DFT results

Crystal; Symmetry; System; Functional; Least direct gap by G0W0 from r2SCAN [eV]; Excess of the least direct gap over the band gap by G0W0 from r2SCAN [eV]; lab value
petedunnite (CaO6Si2Zn); -; -; G0W0 from r²SCAN; 7.57; 0.22; -
AgGaSe2; P-4m2; start: r²SCAN; G0W0 from r²SCAN; 1.04; 0.00; AgGaSe2 (I-42d): band gap = 1.83 eV
AsLaS; Pnma; start: r²SCAN; G0W0 from r²SCAN; 0.87; 0.00; -
HgN3O6Rb; R3; -; G0W0 from r²SCAN; 4.28; 0.95; -
Cs2NbSBr5; I4mm; -; G0W0 from r²SCAN; 3.49; 0.07; -
O3PbTi; R3m; start: r²SCAN; G0W0 from r²SCAN; 3.80; 0.10; -
TlAuCl4; C2/c; start: r²SCAN; G0W0 from r²SCAN; 3.02; 0.00; -
Ca2Pb; Fm-3m; start: r²SCAN; G0W0 from r²SCAN; 1.51; 0.24; Ca2Pb (PbCl2 type, Pnma): band gap = 0.46 eV
BNbO4; I41/amd; -; G0W0 from r²SCAN; 4.35; 0.00; -
FeOCl-type ClNZr; -; -; G0W0 from r²SCAN; 3.15; 0.00; ClNZr (R-3m): smallest direct gap = 3.4 eV (at an unstated temperature, by optical absorption)
AgAs2Cs2K3; C2221; start: r²SCAN; G0W0 from r²SCAN; 1.35; 0.14; -
Se4SiTi; C2/m; start: r²SCAN; G0W0 from r²SCAN; 1.38; 0.03; -
1T-S2Zr; P-3m1; -; G0W0 from r²SCAN; 2.62; 0.67; -
MgS2Sr; R-3m; -; G0W0 from r²SCAN; 4.89; 0.45; -
Ba2NbO6Tl; Fm-3m; start: r²SCAN; G0W0 from r²SCAN; 4.16; 0.22; -
beta-Ga2Se3; Cc; -; G0W0 from r²SCAN; 2.45; 0.00; band gap = 1.98 eV (β, 300 K, electrical)